DFT results

Formula & Space group & System & measured & Theory & Result \\
\hline
Bi4Ta2O11 & P-1 & Ta vacancy, site 2i at 0.41 0.2 0.69 & - & r2SCAN with HSE06 band edges & transition level above valence band (+3/+2) 0.78 eV; transition level below conduction band (+3/+2) 3.28 eV; transition level above valence band (-1/-5) 1.31 eV; transition level below conduction band (-1/-5) 2.75 eV \\
SrMnPtO$_6$ & P312, trigonal & - & - & r²SCAN & quadrupole coupling size (Mn) 5.31 MHz; highest NQR line (Mn) 1.59 MHz; field gradient Vzz (O) 8.10 ×10²¹ V/m²; field gradient's asymmetry (O) 0.75; quadrupole coupling size (O) 5.02 MHz; highest NQR line (O) 1.38 MHz \\
Y$_2$Ni$_3$AgSn$_4$ & P$\bar{4}$m2, tetragonal & - & - & r²SCAN & nearest neighbours (Ni–Sn) 2.45 Å; nearest neighbours (Ag–Sn) 2.65 Å; nearest neighbours (Y–Sn) 3.29 Å \\
1T-stannic selenide & - & - & band gap = 1.0 eV (CdI2 type (C6), indirect) & GW (G0W0@HSE06) & computed band gap 1.45 eV \\
Ba$_3$CaRu$_2$O$_9$ & P$\bar{3}$m1, trigonal & - & - & r²SCAN & electrons per atom (filled shells, Ba 5p) 5.9; band centre from the valence band top (filled shells, Ba 5p) -11.17 eV; electrons per atom (filled shells, Ru 4d) 5.6; band centre from the valence band top (filled shells, Ru 4d) -4.21 eV; electrons per atom (filled shells, O 2p) 5.1; band centre from the valence band top (filled shells, O 2p) -2.66 eV \\
dinickel germanide (101) on top of lead selenide (111) & - & - & - & r2SCAN+rVV10 & shortest distance across 2.29 Å; interface dipole 1.00 eV \\
AgCd2TeO6 & P1 & - & - & r²SCAN & net moment 0.00 μB per atom \\
InPS$_4$ & I$\bar{4}$, tetragonal & - & band gap = 3.44 eV & HSE06 & computed least direct gap 3.70 eV \\
Pt2ZnAl & I4/mmm & - & - & r²SCAN & volume 14.2 Å³ per atom \\
La$_5$As$_4$Bi & I4/mmm, tetragonal & - & - & PET-OMat-S (machine-learned potential) & energy of formation -1.42 eV per atom \\
Sr$_2$Zr$_3$O$_8$ & C2/m, monoclinic & - & - & r²SCAN & rms displacement along one axis at 298 K (Sr) 0.081 Å; rms displacement along one axis at 298 K (Zr) 0.071 Å; rms displacement along one axis at 298 K (O) 0.084 Å \\
Ca$_2$Rh$_2$In & Immm, orthorhombic & - & - & r²SCAN & states at the Fermi level per eV per atom of its element (Ca 3d) 0.16; states at the Fermi level per eV per atom of its element (Rh 4d) 0.33; states at the Fermi level per eV per atom of its element (In 5s) 0.051; states at the Fermi level per eV per atom of its element (In 5p) 0.29 \\
V$_2$RhC & P6$_3$/mmc, hexagonal & - & - & r²SCAN & plasma frequency 4.46 eV; rms Fermi velocity 3.36 ×10⁵ m/s; resistivity times mean free path 9.42 ×10⁻¹⁶ Ω m²; lowest plasma frequency 3.92 eV; highest plasma frequency 4.71 eV; resistivity times mean free path along best axis 8.83 ×10⁻¹⁶ Ω m² \\
Ba$_2$VO$_2$F$_5$ & P$\bar{1}$, triclinic & - & - & r²SCAN & elastic constant (C24) 3.2 GPa; elastic constant (C25) -7.9 GPa; elastic constant (C26) -1.3 GPa; elastic constant (C34) 8.6 GPa; elastic constant (C35) 0.9 GPa; elastic constant (C36) -1.6 GPa \\
TiGe & Imm2, orthorhombic & using the SnGe cell parameters & - & TASK & computed band gap 0.00 eV \\
Li$_2$Sn$_2$S$_3$ & C2/m, monoclinic & - & - & G0W0@r2SCAN & electrons' onset of fast impact ionisation by G0W0 4.69 eV; holes' onset of fast impact ionisation by G0W0 4.6 eV; lifetime of electrons 15 eV above the conduction bottom by G0W0 0.50 fs; computed band gap by G0W0, as the ionisation rates use it 2.02 eV \\